Calculated properties

| Compound | Space group | Case | Functional | Remark | Result | experiment |
|---|---|---|---|---|---|---|
| a-As31Se40Te29 | - | - | r2SCAN | a learned potential made the glass | static dielectric constant 18.714 | - |
| Ti12In3Sb | Pmmm | 121Sb Mössbauer spectrum | r2SCAN | - | Sb isomer shift δ (vs. InSb) 2.76 mm/s; quadrupolar coupling constant at the Sb nucleus -0.61 mm/s; zz component of the Sb electric-field-gradient tensor in its principal axis system 1.38 ×10²¹ V/m²; EFG asymmetry parameter η at the Sb site 0.35 | - |
| SeO2 | Pmc21 | -1.5% biaxial strain in the (100) plane | HSE06+D3 | - | cell volume per atom 14 A^3/atom | unstrained SeO2 (P42/mbc): volume 14.65 Å³/atom (173 K, diffraction) |
| Ta2PdAuAl2 | C2/m | - | HSE06 | - | softest optical mode frequency at q = 0 (negative if unstable) 60.20 cm-1 | - |
| tetragonal AgCuCdSnSe4 | I-4 | Ag on the Cd site | r2SCAN+rVV10 with HSE06 band edges | - | unpaired electron count at charge 0 1; unpaired electron count at charge -1 0.00 | - |
| Hf3Sc on amorphous Al2O3 | - | - | r2SCAN | a learned potential made the glass; this method failed a lab check: effective work function on HfO₂ | effective work function 3.69 eV | - |
| tetragonal Ni5PdCu2 | I4/mmm | - | PBEsol | - | softest optical mode frequency at q = 0 (negative if unstable) 99.93 cm-1 | - |
| orthorhombic TiMo3CN | Imm2 | - | SevenNet-0 (machine-learned potential) | - | cell volume per atom 13 A^3/atom | - |